1. Ag4FeF8 (C2/m): r2SCAN+U net magnetic moment 0.31 μB/atom
2. Zr6PdZn (#139): DFT (r2SCAN) permittivity at 633 nm (ε1) -9.9, permittivity at 633 nm (ε2) 24
3. tungsten mononitride (WN) (#221): DFT (r2SCAN) plasma energy 5.5 eV, root mean square Fermi speed 0.72 ×10⁶ m/s, states of both spins at Fermi level 0.26 per eV per atom, electron phonon coupling lambda 0.56, transport electron phonon coupling 0.57, phonon energy below which half of the transport coupling lies 18 meV
4. (As2)(S6)2(As4O6)2 (#166): HSE06+D3 formation energy -0.58 eV/atom
5. tetragonal SrHBr (001) on top of tetragonal SnO2 (100): r2SCAN+rVV10 work of separation 0.230 J/m², shortest distance across 2.87 Å, interface dipole -0.314 eV
6. MgTa2O6 (P42/mnm): TPSS computed band gap 2.94 eV; vs lab value: band gap = 4.28 eV (absorption edge in optical transmission)
7. YbRh (#221), (100) surface plane, top layer a half layer of Rh, then Yb: DFT (r2SCAN) outer atoms move out from slab middle (Rh) -0.45 Å
8. Li2NiW2O8 (#2), temperature: 600 K: r2SCAN+U cubic forces at classical thermal displacements percent of harmonic 21, four phonon percent of heat carrying phonons scattering 12, tunnelling percent of conductivity 20
9. Y2Cr4Ga3N3 (C2/c): DFT (r2SCAN) energy above hull 46 meV/atom, cohesive energy 4.57 eV/atom, density 6.45 g/cm³
10. TiO2 (100) [P4_2/mnm]/orthorhombic BaGeO3 (001) heterojunction: r2SCAN+rVV10 with HSE06 band edges valence offset (film less substrate) 1.47 eV, conduction offset (film less substrate) -0.657 eV
11. CrFeRh (#107): DFT (r2SCAN) field gradient Vzz (Cr) -0.26 ×10²¹ V/m², field gradient's asymmetry (Cr) 0.00, quadrupole coupling size (Cr) 0.931 MHz, highest NQR line (Cr) 0.465 MHz, field gradient Vzz (Fe) 1.04 ×10²¹ V/m², field gradient's asymmetry (Fe) 0.00
12. AcMnO2S (#63): r2SCAN shifted to the HSE06 gap refractive index at long wavelengths 2.18, electronic permittivity 4.76, refractive index at 589 nm 2.26, birefringence at long wavelengths 0.128, birefringence at 589 nm 0.132, Abbe number 21